## AgSTe (#1)
r2SCAN+rVV10 shifted to the HSE06 gap results
n∞: 3.87
high-frequency relative permittivity: 15.0
refractive index at 589 nm: 4.26
long-wavelength refractive-index anisotropy: 1.019
refractive-index anisotropy at 589 nm: 0.779
direct optical absorption onset E_onset at 1 μm⁻¹: 1.04 eV

## Cl6MgSr2 (#14)
r2SCAN+rVV10 shifted to the HSE06 gap results
n∞: 1.74
high-frequency relative permittivity: 3.02
refractive index at 589 nm: 1.76
long-wavelength refractive-index anisotropy: 0.015
refractive-index anisotropy at 589 nm: 0.015
Abbe number (νd): 48

## AcClHI (#160)
r2SCAN+rVV10 shifted to the HSE06 gap results
n∞: 2.03
high-frequency relative permittivity: 4.11
refractive index at 589 nm: 2.08
long-wavelength refractive-index anisotropy: 0.051
refractive-index anisotropy at 589 nm: 0.058
Abbe number (νd): 25

## Na2MgPuCl8 (P2/m)
r2SCAN+rVV10 shifted to the HSE06 gap results
n∞: 1.79
high-frequency relative permittivity: 3.19
refractive index at 589 nm: 1.91
long-wavelength refractive-index anisotropy: 0.071
refractive-index anisotropy at 589 nm: 0.098
direct optical absorption onset E_onset at 1 μm⁻¹: 2.25 eV

## C16H13NO3 (#2)
r2SCAN+rVV10 shifted to the HSE06 gap results
n∞: 1.95
high-frequency relative permittivity: 3.80
refractive index at 589 nm: 2.10
long-wavelength refractive-index anisotropy: 0.773
refractive-index anisotropy at 589 nm: 0.996
direct optical absorption onset E_onset at 1 μm⁻¹: 2.62 eV

## C16H18N2 (#2)
r2SCAN+rVV10 shifted to the HSE06 gap results
n∞: 1.94
high-frequency relative permittivity: 3.78
refractive index at 589 nm: 2.16
long-wavelength refractive-index anisotropy: 0.795
refractive-index anisotropy at 589 nm: 1.219
direct optical absorption onset E_onset at 1 μm⁻¹: 2.80 eV

## post-perovskite NaZnF3 (Cmcm)
r2SCAN shifted to the HSE06 gap results
n∞: 1.45
high-frequency relative permittivity: 2.09
refractive index at 589 nm: 1.45
long-wavelength refractive-index anisotropy: 0.013
refractive-index anisotropy at 589 nm: 0.013
Abbe number (νd): 94
experiment: NaZnF3 (Pnma): refractive index 1.44 (powder, at 589 nm, grain immersion in white light)

## KNiO4Pa (#74)
r2SCAN+U shifted to the HSE06 gap results
n∞: 1.92
high-frequency relative permittivity: 3.67
refractive index at 589 nm: 1.96
long-wavelength refractive-index anisotropy: 0.111
refractive-index anisotropy at 589 nm: 0.119
Abbe number (νd): 34

## Ba2Br8CsLa (#47)
r2SCAN+rVV10 shifted to the HSE06 gap results
n∞: 1.78
high-frequency relative permittivity: 3.17
refractive index at 589 nm: 1.81
long-wavelength refractive-index anisotropy: 0.014
refractive-index anisotropy at 589 nm: 0.015
Abbe number (νd): 35

## barium monoxide (#194)
r2SCAN shifted to the HSE06 gap results
n∞: 1.95
high-frequency relative permittivity: 3.80
refractive index at 589 nm: 2.00
long-wavelength refractive-index anisotropy: 0.004
refractive-index anisotropy at 589 nm: 0.009
Abbe number (νd): 26
experiment: BaO (Fm-3m): refractive index 1.98 (at 589 nm, made by fusion), electronic permittivity 3.83

## SmCoO3 (Pnma)
r2SCAN+U shifted to the HSE06 gap results
n∞: 2.39
high-frequency relative permittivity: 5.69
refractive index at 589 nm: 2.53
long-wavelength refractive-index anisotropy: 0.030
refractive-index anisotropy at 589 nm: 0.038
Abbe number (νd): 11

## KBi3O4Cl2 (Cmcm)
r2SCAN shifted to the HSE06 gap results
n∞: 2.12
high-frequency relative permittivity: 4.49
refractive index at 589 nm: 2.19
long-wavelength refractive-index anisotropy: 0.129
refractive-index anisotropy at 589 nm: 0.142
Abbe number (νd): 22

## Ga4In2O9 (#165)
r2SCAN shifted to the HSE06 gap results
n∞: 1.96
high-frequency relative permittivity: 3.84
refractive index at 589 nm: 2.00
long-wavelength refractive-index anisotropy: 0.033
refractive-index anisotropy at 589 nm: 0.033
Abbe number (νd): 35

## CdI2-type cobalt dibromide
r2SCAN+U+rVV10 shifted to the HSE06 gap results
n∞: 2.03
high-frequency relative permittivity: 4.13
refractive index at 589 nm: 2.09
long-wavelength refractive-index anisotropy: 0.063
refractive-index anisotropy at 589 nm: 0.070
Abbe number (νd): 23

## Au3Br4Cs8 (#12)
r2SCAN+rVV10 shifted to the HSE06 gap results
n∞: 2.26
high-frequency relative permittivity: 5.13
refractive index at 589 nm: 1.81

## Pb4GeTe5 (I4)
r2SCAN+rVV10 shifted to the HSE06 gap results
n∞: 4.87
high-frequency relative permittivity: 23.7
refractive index at 589 nm: 6.82
long-wavelength refractive-index anisotropy: 0.494
refractive-index anisotropy at 589 nm: 0.373
direct optical absorption onset E_onset at 1 μm⁻¹: 1.31 eV

## AsAt3Zn3 (#6)
r2SCAN+rVV10 shifted to the HSE06 gap results
n∞: 2.57
high-frequency relative permittivity: 6.59
refractive index at 589 nm: 2.88
long-wavelength refractive-index anisotropy: 0.036
refractive-index anisotropy at 589 nm: 0.069
direct optical absorption onset E_onset at 1 μm⁻¹: 1.92 eV

## Fr3H5Pt (#127)
r2SCAN+rVV10 shifted to the HSE06 gap results
n∞: 1.93
high-frequency relative permittivity: 3.74
refractive index at 589 nm: 2.01
long-wavelength refractive-index anisotropy: 0.023
refractive-index anisotropy at 589 nm: 0.019
Abbe number (νd): 17

## GaLa2O6Sc (#14)
r2SCAN shifted to the HSE06 gap results
n∞: 2.05
high-frequency relative permittivity: 4.18
refractive index at 589 nm: 2.08
long-wavelength refractive-index anisotropy: 0.029
refractive-index anisotropy at 589 nm: 0.030
Abbe number (νd): 44

## CoCu2F8 (#2)
r2SCAN+U+rVV10 shifted to the HSE06 gap results
n∞: 2.63
high-frequency relative permittivity: 6.90
refractive index at 589 nm: 1.92
long-wavelength refractive-index anisotropy: 1.392
refractive-index anisotropy at 589 nm: 0.847
direct optical absorption onset E_onset at 1 μm⁻¹: 0.77 eV

## H2O5V2 (#12)
r2SCAN+U+rVV10 shifted to the HSE06 gap results
n∞: 2.23
high-frequency relative permittivity: 4.96
refractive index at 589 nm: 2.38
long-wavelength refractive-index anisotropy: 0.458
refractive-index anisotropy at 589 nm: 0.557
direct optical absorption onset E_onset at 1 μm⁻¹: 2.64 eV

## C5H9NO5Rh (#2)
r2SCAN+rVV10 shifted to the HSE06 gap results
n∞: 1.71
high-frequency relative permittivity: 2.92
refractive index at 589 nm: 1.74
long-wavelength refractive-index anisotropy: 0.273
refractive-index anisotropy at 589 nm: 0.305
Abbe number (νd): 30

## C18H15Cl2NO3 (#2)
r2SCAN+rVV10 shifted to the HSE06 gap results
n∞: 1.77
high-frequency relative permittivity: 3.15
refractive index at 589 nm: 1.84
long-wavelength refractive-index anisotropy: 0.248
refractive-index anisotropy at 589 nm: 0.338
Abbe number (νd): 13

## BFSe (#11)
r2SCAN+rVV10 shifted to the HSE06 gap results
n∞: 2.04
high-frequency relative permittivity: 4.17
refractive index at 589 nm: 2.11
long-wavelength refractive-index anisotropy: 0.434
refractive-index anisotropy at 589 nm: 0.504
Abbe number (νd): 22